Calculated properties

r²SCAN+rVV10 predicts that TlCsPo₂ in I4/mcm, #140 has a bulk modulus B of 17 GPa.
PET-OMAD-S (machine-learned potential) predicts that TiSc₂B₆ in R3̄m, #166 has a bulk modulus B of 201 GPa.
r²SCAN+rVV10 predicts that Zn₂NH₂Cl₃ in C2, #5 has a bulk modulus B of 22 GPa.
DFT-r2SCAN gives Ru₇Sc₄As₆ in Im3̄m, #229 a bulk modulus B of 184 GPa.
PET-OMAD-S (machine-learned potential) gives cubic BN a bulk modulus B of 364 GPa. In the lab, BN (F-43m) shows a bulk modulus of 369 GPa (cubic).
DFT-PBEsol gives ZrCO₄ in I4₁/amd, #141 a bulk modulus B of 218 GPa.
DFT-PBEsol predicts that MgHgS2 in P-4m2 (-3% uniaxial strain along [001]) has a bulk modulus B of 58 GPa.
DFT-PBEsol predicts that Al₃Pt in P6̄m2, #187 has a bulk modulus B of 113 GPa.
DFT-r2SCAN predicts that Na2Pd4TlIn in P4/mmm has a bulk modulus B of 91 GPa.
DFT-PBE gives CuBe3 in R3m a bulk modulus B of 134 GPa.
DFT-r2SCAN gives Be₂Zr in Fd3̄m, #227 a bulk modulus B of 108 GPa.
DFT-PBE gives YbAu4 in I4/m a bulk modulus B of 98 GPa.
r²SCAN+rVV10 gives K₆F₇ in P1̄, #2 a bulk modulus B of 21 GPa.
MACE-MPA-0 (machine-learned potential) gives TaWGe₂Si₂ in P4mm, #99 a bulk modulus B of 175 GPa.
PET-OMAD-S (machine-learned potential) gives alpha-Al (at 6 GPa) a bulk modulus B of 111 GPa. When Al (Fm-3m) at ambient pressure is measured, the bulk modulus is 72.2 GPa (isothermal).
r²SCAN+rVV10 predicts that Si₄BiAs₅ in P3̄m1, #164 has a bulk modulus B of 35 GPa.
GFN1-xTB (tight binding) gives Ti₃NbN₄ in Cmmm, #65 a bulk modulus B of 241 GPa.
PET-OMat-S (machine-learned potential) gives LiCuTi4S8 in F-43m a bulk modulus B of 75 GPa.
PET-OMat-S (machine-learned potential) predicts that Ni₇PtCo₂Fe₂ in Pmm2, #25 has a bulk modulus B of 172 GPa.
DFT-PBEsol gives zinc-blende CuCl in F-43m a bulk modulus B of 64 GPa. Measurements on it find a bulk modulus of 39.3 GPa (sphalerite).
DFT-PBEsol gives hcp Cd in P6₃/mmc, #194 a bulk modulus B of 61 GPa. Measurements on it find a bulk modulus of 46.74 GPa (hexagonal close-packed).
PET-OMAD-S (machine-learned potential) gives WC-type TaN a bulk modulus B of 315 GPa. Measurements on it find a bulk modulus of 369 GPa (powder, synchrotron XRD in a diamond anvil cell to 41 GPa).
DFT-PBEsol gives cubic Rb₂Se (+1.5% biaxial strain in the (001) plane) a bulk modulus B of 14 GPa.
PET-OMAD-S (machine-learned potential) gives ZnCdSSe in P3m1, #156 a bulk modulus B of 61 GPa.